Computed values

## LiSr2TcH6 (Fm-3m, cubic)
r2SCAN+rVV10 results
ρ: 4.32 g/cm^3
decomposition energy (negative if stable): -57 meV per atom
E_coh per atom: 3.22 eV per atom

## hcp titanium, at p = 1.5 GPa
optB88-vdW results
D(E) averaged from about 0.2 eV below to about 0.2 eV above EF: 1.079 states/eV per atom
⟨vF⟩: 2.565 10⁵ m/s
directionally averaged bare plasma frequency: 3.931 eV
ab-plane unscreened plasma frequency: 3.894 eV
Drude plasma energy ħω_p along the c axis: 4.004 eV
orientationally averaged ρλ figure of merit: 11.44 10⁻¹⁶ Ω m²
measured: Ti (P63/mmc) at ambient pressure: plasma energy = 2.52 eV (Drude fit by eye to infrared optical constants)

## molybdenum (Im-3m, cubic), under +0.75% shear between [110] and [001]
DFT-PBEsol results
mean NN distance: 2.701 Å
d_min(Mo–first shell): 2.701 Å
longest Mo bond length in the first coordination shell: 2.720 Å

## KCu4Se3 (P4/mmm, tetragonal)
r2SCAN with the coupling to phonons results
r2SCAN Sommerfeld coefficient: 9.47 mJ/(mol K²)